r2SCAN run on intermetallic IrPd4In5 (P4/mmm) finished: states at the Fermi level per eV per atom of its element (Ir 5d) = 0.46, states at the Fermi level per eV per atom of its element (Pd 4d) = 0.20, states at the Fermi level per eV per atom of its element (In 5s) = 0.064, states at the Fermi level per eV per atom of its element (In 5p) = 0.26
r2SCAN+rVV10 run on KBiP2Se6 (P21) finished: bulk over shear modulus = 1.88, longitudinal sound speed = 2.75 km/s, transverse sound speed = 1.53 km/s, mean sound speed = 1.71 km/s, Debye temperature = 170 K, minimum lattice thermal conductivity = 0.36 W/(m K)
r2SCAN run on vanadium aluminum boride VAlB4 (Immm) finished: elastic constant (C11) = 612 GPa, elastic constant (C12) = 99.5 GPa, elastic constant (C13) = 48.2 GPa, elastic constant (C22) = 629 GPa, elastic constant (C23) = 70.0 GPa, elastic constant (C33) = 371 GPa
r2SCAN run on actinium gold oxide Ac3AuO6 (P2/m) finished: hole mass (at 8° from c) = 1.7 m_e, hole mass (along b) = 1.8 m_e, hole mass (at 8° from the normal to the bc plane) = 4.8 m_e
r2SCAN + SOC run on Ba4PHS2 (Imma) finished: r2SCAN gap with the coupling = 0.93 eV
r2SCAN run on bismuth indium oxide BiInO3 (Pna21), temperature: 300 K finished: lattice thermal conductivity = 3.1 W/(m K), isotopically pure lattice thermal conductivity = 3.1 W/(m K), lattice thermal conductivity in 100 nm grains = 2.1 W/(m K), lattice thermal diffusivity = 1.3 mm²/s, isochoric heat capacity = 2.46 MJ/(m³ K), heat capacity weighted anharmonic linewidth percent of frequency = 4.0
PBEsol run on AlB2-type TaB2 (P6/mmm) finished: volume = 9 Å³ per atom; vs experimental value: volume 8.93 Å³/atom (diffraction)
r2SCAN run on CaPt2In7 (I4/mmm) finished: formation energy = -0.5 eV per atom